Simulation summary

formula & symmetry & case & theory & V/N [Å3/atom] & lab value \\
\hline
monoclinic CaOF & C2/m & biaxial ε$_{∥}$ = +1.2%, (001) plane & HSE06 & 13 & - \\
monoclinic Bi$_{2}$Ba$_{2}$O$_{2}$Te$_{2}$S & C2/m & - & r²SCAN & 29 & - \\
orthorhombic Th$_{2}$H$_{2}$Se$_{3}$ & Immm & - & r²SCAN & 20 & - \\
tetragonal Al$_{2}$PtRu$_{3}$Ti$_{2}$ & I-4m2 & - & r²SCAN & 14 & - \\
tetragonal Ni$_{2}$MoZrSi$_{4}$ & P4mm & - & vdW-DF3-opt2 & 14 & - \\
monoclinic AlGd$_{2}$Ge$_{6}$ & C2/m & - & r²SCAN & 20 & - \\
orthorhombic PrBS$_{3}$ & Pna2$_{1}$ & - & r²SCAN & 21 & volume 20.19 Å³/atom (298 K, diffraction) \\
tetragonal IrMo$_{2}$Si$_{3}$ & P4/mmm & biaxial ε$_{∥}$ = +3%, (110) plane & HSE06 & 14 & - \\
In2SeS & P-6m2 & +1% biaxial strain in the (0001) plane & LDA & 27 & - \\
trigonal Be$_{4}$CuO$_{4}$F & P-3m1 & - & r2SCAN+U & 8 & - \\
tetragonal YLa$_{2}$Ag & P4/mmm & - & PBEsol & 29 & - \\
trigonal ZrNiN$_{2}$ & P3m1 & - & r²SCAN & 12 & - \\
trigonal Al$_{2}$Ga$_{3}$InP$_{6}$ & P3m1 & - & PET-OMat-S (machine-learned potential) & 22 & - \\
triclinic In$_{15}$PbO$_{24}$ & P1 & nonmagnetic calculation & HSE06 & 13 & - \\
hexagonal Al$_{5}$Mn & P-62m & - & SevenNet-0 (machine-learned potential) & 15 & - \\
cubic OsSrNa$_{2}$O$_{6}$ & Fm-3m & - & vdW-DF3-opt2 & 15 & - \\
Zr2WMo3 & R-3m & - & r²SCAN & 18 & - \\
hexagonal HfGe$_{2}$N$_{4}$ & P6$_{3}$/mmc & - & r²SCAN & 13 & - \\
RhSeF & C2/m & - & r2SCAN+rVV10 & 17 & - \\
cubic PtTlF$_{3}$ & Pm-3m & - & r2SCAN+rVV10 & 16 & - \\
trigonal TlHg$_{2}$Ca$_{4}$KC$_{16}$ & P-3m1 & - & r2SCAN+rVV10 & 16 & - \\
tetragonal YTe$_{2}$ & P4/nmm & - & r²SCAN & 29 & - \\
CaSc2AlO & P4/mmm & - & AM05 & 18 & - \\
rhombohedral AlGa$_{3}$InAs$_{5}$ & R3m & - & PET-OMAD-S (machine-learned potential) & 24 & - \\